First-principles data

| formula | space group | experiment | method | remark | result |
|---|---|---|---|---|---|
| aragonite-type europous carbonate | - | - | r²SCAN | - | highest magnetic moment on any atom 6.79 μ_B; μ_0M_s 1.27 T; energy of the lowest non-ferromagnetic order relative to the ferromagnetic state 2 meV per magnetic atom |
| NaTl2CeF6 | Fm-3m | - | r2SCAN+U | the magnetic order is undecided | highest magnetic moment on any atom 0.92 μ_B; μ_0M_s 0.06 T; energy of the lowest non-ferromagnetic order relative to the ferromagnetic state 0.0 meV per magnetic atom |
| Mn2ScMoO6 | R3 | - | r²SCAN | - | highest magnetic moment on any atom 3.99 μ_B; μ_0M_s 0.00 T; energy of the lowest non-ferromagnetic order relative to the ferromagnetic state -54.5 meV per magnetic atom |
| lithium manganese fluoride LiMnF$_{4}$ | P$\bar{1}$, No. 2 | - | r2SCAN+U | the magnetic order is undecided | highest magnetic moment on any atom 3.27 μ_B; μ_0M_s 0.48 T; energy of the lowest non-ferromagnetic order relative to the ferromagnetic state 0.0 meV per magnetic atom |
| lithium nickel oxide Li$_{3}$Ni$_{4}$O$_{8}$ | C2/m, No. 12 | - | r2SCAN+U | - | highest magnetic moment on any atom 0.97 μ_B; μ_0M_s 0.09 T; energy of the lowest non-ferromagnetic order relative to the ferromagnetic state -5 meV per magnetic atom |
| VF2 | P312 | - | r2SCAN+rVV10 | - | highest magnetic moment on any atom 2.22 μ_B; μ_0M_s 0.31 T; energy of the lowest non-ferromagnetic order relative to the ferromagnetic state -158 meV per magnetic atom |
| thallium nickel manganese oxide Tl$_{2}$NiMnO$_{6}$ | R3, No. 146 | - | r2SCAN+U | - | highest magnetic moment on any atom 2.77 μ_B; μ_0M_s 0.52 T; energy of the lowest non-ferromagnetic order relative to the ferromagnetic state 16 meV per magnetic atom |
| λ-manganese(IV) oxide | - | MnO2 (rutile, P42/mnm): ordered moment 2.34 μB (for Mn, neutron scattering) | r2SCAN+U | - | highest magnetic moment on any atom 2.70 μ_B; energy of the lowest non-ferromagnetic order relative to the ferromagnetic state 5.8 meV per magnetic atom |
| ThMn2AlSi2 | Cmmm | - | r²SCAN | - | highest magnetic moment on any atom 2.99 μ_B; μ_0M_s 0.00 T; modulus of the electron spin polarization P(E$_{F}$) 0.0 %; energy of the lowest non-ferromagnetic order relative to the ferromagnetic state -53 meV per magnetic atom |
| AsH$_{3}$MnO$_{6}$ | P6$_{3}$, No. 173 | - | r2SCAN+rVV10 | - | highest magnetic moment on any atom 2.41 μ_B; μ_0M_s 0.00 T; energy of the lowest non-ferromagnetic order relative to the ferromagnetic state -1 meV per magnetic atom |
| bismuth uranium nitride BiU$_{2}$N$_{2}$ | I4/mmm, No. 139 | - | GGA-PBE | - | highest magnetic moment on any atom 1.24 μ_B; μ_0M_s 0.37 T; modulus of the electron spin polarization P(E$_{F}$) 92 %; energy of the lowest non-ferromagnetic order relative to the ferromagnetic state 18 meV per magnetic atom |
| Y$_{2}$Ag intermetallic | I4/mcm, No. 140 | - | r2SCAN+rVV10 | - | highest magnetic moment on any atom 0.24 μ_B; μ_0M_s 0.17 T; modulus of the electron spin polarization P(E$_{F}$) 31 %; energy of the lowest non-ferromagnetic order relative to the ferromagnetic state 49.2 meV per magnetic atom |
| strontium iron ruthenium oxide Sr$_{3}$Fe$_{2}$RuO$_{9}$ | P4/mmm, No. 123 | - | r²SCAN | - | highest magnetic moment on any atom 3.30 μ_B; μ_0M_s 0.72 T; modulus of the electron spin polarization P(E$_{F}$) 22 %; energy of the lowest non-ferromagnetic order relative to the ferromagnetic state 11 meV per magnetic atom |
| Ba$_{2}$Fe$_{2}$O$_{5}$ (dibarium ferrite) | C2/c, No. 15 | BaFeO2.5 (monoclinic vacancy-ordered perovskite, P21/c): ordered moment 4.2 μB (for Fe, 300 K, neutron powder diffraction) | r²SCAN | - | highest magnetic moment on any atom 3.39 μ_B; μ_0M_s 0.00 T; energy of the lowest non-ferromagnetic order relative to the ferromagnetic state -347 meV per magnetic atom |
| LiMnOF2 | Cc | - | r²SCAN | - | highest magnetic moment on any atom 3.19 μ_B; μ_0M_s 0.00 T; energy of the lowest non-ferromagnetic order relative to the ferromagnetic state -2.4 meV per magnetic atom |
| cesium rubidium iron fluoride Cs$_{4}$Rb$_{3}$Fe$_{2}$F$_{11}$ | I4/mmm, No. 139 | - | r2SCAN+U | - | highest magnetic moment on any atom 3.44 μ_B; μ_0M_s 0.00 T; energy of the lowest non-ferromagnetic order relative to the ferromagnetic state -24 meV per magnetic atom |
| copper manganese oxide Cu$_{3}$Mn$_{2}$O$_{6}$ | C2/m, No. 12 | - | r2SCAN+rVV10 | - | highest magnetic moment on any atom 3.19 μ_B; μ_0M_s 0.52 T; modulus of the electron spin polarization P(E$_{F}$) 100 %; energy of the lowest non-ferromagnetic order relative to the ferromagnetic state 5 meV per magnetic atom |
| Mn$_{2}$P (dimanganese phosphide) | P4/nmm, No. 129 | Mn2P (hexagonal, P-62m): ordered moment 0.02 μB (for Mn, 4.2 K, Mn I site) | r²SCAN | - | highest magnetic moment on any atom 3.45 μ_B; μ_0M_s 0.00 T; modulus of the electron spin polarization P(E$_{F}$) 0.0 %; energy of the lowest non-ferromagnetic order relative to the ferromagnetic state -91 meV per magnetic atom |
| ScMnRh$_{2}$ intermetallic | Fm$\bar{3}$m, No. 225 | - | r²SCAN | - | highest magnetic moment on any atom 3.96 μ_B; μ_0M_s 0.86 T; modulus of the electron spin polarization P(E$_{F}$) 44 %; energy of the lowest non-ferromagnetic order relative to the ferromagnetic state 30.8 meV per magnetic atom |
| Gd$_{2}$H$_{4}$Te | R$\bar{3}$m, No. 166 | - | r²SCAN | - | highest magnetic moment on any atom 6.87 μ_B; μ_0M_s 0.00 T; energy of the lowest non-ferromagnetic order relative to the ferromagnetic state -8 meV per magnetic atom |
| chromium titanium nitride CrTiN$_{2}$ | P4/mmm, No. 123 | - | GGA-PBE | - | highest magnetic moment on any atom 2.01 μ_B; μ_0M_s 0.00 T; modulus of the electron spin polarization P(E$_{F}$) 0.0 %; energy of the lowest non-ferromagnetic order relative to the ferromagnetic state -53 meV per magnetic atom |
| AlCr2O5 | C2/c | - | GGA-PBE | - | highest magnetic moment on any atom 1.95 μ_B; μ_0M_s 0.00 T; energy of the lowest non-ferromagnetic order relative to the ferromagnetic state -1 meV per magnetic atom |
| Br$_{4}$Eu$_{6}$O$_{5}$ | P$\bar{4}$m2, No. 115 | - | GGA-PBE | - | highest magnetic moment on any atom 6.59 μ_B; μ_0M_s 1.29 T; modulus of the electron spin polarization P(E$_{F}$) 99 %; energy of the lowest non-ferromagnetic order relative to the ferromagnetic state 1 meV per magnetic atom |
| silver titanium vanadium selenide AgTi$_{2}$VSe$_{6}$ | P$\bar{3}$1m, No. 162 | - | r2SCAN+rVV10 | - | highest magnetic moment on any atom 1.88 μ_B; μ_0M_s 0.00 T; modulus of the electron spin polarization P(E$_{F}$) 0.0 %; energy of the lowest non-ferromagnetic order relative to the ferromagnetic state -11 meV per magnetic atom |
| F$_{5}$MoNV | P4cc, No. 103 | - | r2SCAN+rVV10 | - | highest magnetic moment on any atom 1.50 μ_B; μ_0M_s 0.10 T; energy of the lowest non-ferromagnetic order relative to the ferromagnetic state 9 meV per magnetic atom |
| sodium molybdenum oxide NaMoO$_{3}$ | Pm$\bar{3}$m, No. 221 | - | r²SCAN | the magnetic order is undecided | highest magnetic moment on any atom 0.09 μ_B; μ_0M_s 0.03 T; modulus of the electron spin polarization P(E$_{F}$) 5 %; energy of the lowest non-ferromagnetic order relative to the ferromagnetic state 1 meV per magnetic atom |
| sodium manganese fluoride NaMn$_{2}$F$_{6}$ | Pc, No. 7 | - | r2SCAN+U | - | highest magnetic moment on any atom 3.85 μ_B; μ_0M_s 0.89 T; modulus of the electron spin polarization P(E$_{F}$) 100 % |
| LaI$_{2}$ (lanthanum diiodide) | P6$_{3}$/mmc, No. 194 | - | r2SCAN+rVV10 | - | highest magnetic moment on any atom 0.37 μ_B; μ_0M_s 0.00 T; energy of the lowest non-ferromagnetic order relative to the ferromagnetic state -2 meV per magnetic atom |
| zirconium vanadium hydride ZrV$_{2}$H$_{4}$ | I4$_{1}$/a, No. 88 | - | r²SCAN | the magnetic order is undecided | highest magnetic moment on any atom 0.26 μ_B; μ_0M_s 0.00 T; modulus of the electron spin polarization P(E$_{F}$) 0.0 %; energy of the lowest non-ferromagnetic order relative to the ferromagnetic state 0.0 meV per magnetic atom |
| lithium copper manganese sulfide Li$_{3}$CuMn$_{2}$S$_{4}$ | P$\bar{4}$2m, No. 111 | - | GGA-PBE | - | highest magnetic moment on any atom 3.78 μ_B; μ_0M_s 0.00 T; energy of the lowest non-ferromagnetic order relative to the ferromagnetic state -227 meV per magnetic atom |
| GdPdAl intermetallic | P$\bar{6}$2m, No. 189 | - | GGA-PBE | - | highest magnetic moment on any atom 6.99 μ_B; μ_0M_s 0.00 T; modulus of the electron spin polarization P(E$_{F}$) 0.0 %; energy of the lowest non-ferromagnetic order relative to the ferromagnetic state -3 meV per magnetic atom |
| Fe$_{3}$Zn intermetallic | Pm$\bar{3}$m, No. 221 | - | GGA-PBE | - | highest magnetic moment on any atom 2.51 μ_B; μ_0M_s 1.76 T; modulus of the electron spin polarization P(E$_{F}$) 24 %; energy of the lowest non-ferromagnetic order relative to the ferromagnetic state 85 meV per magnetic atom |